crystal  space group  case  functional  remark  computed energy band gap [eV]  experiment
TlSbP2Se6  R3, No. 146  -  HSE06  -  1.27  TlSbP2Se6 (P21): band gap = 1.68 eV (powder, diffuse reflectance)
ordered GaAs0.6Sb0.4  R3m, No. 160  +3.6% isotropic strain within the (11-20) plane  PBE  doubtful: so small a gap may close between the k-points  0.02  GaAs0.6Sb0.4 (alloy, F-43m): band gap = 0.95 eV (298 K, E0 transition; flash-evaporated films and bulk samples, optical measurement)
Mn3SiN4  I-4m2, No. 119  -  r2SCAN  -  0.00  -
zinc-blende ZnS  F-43m, No. 216  -  GW (G₀W₀@PBE)  -  3.39  band gap = 3.8 eV (sphalerite, p-type)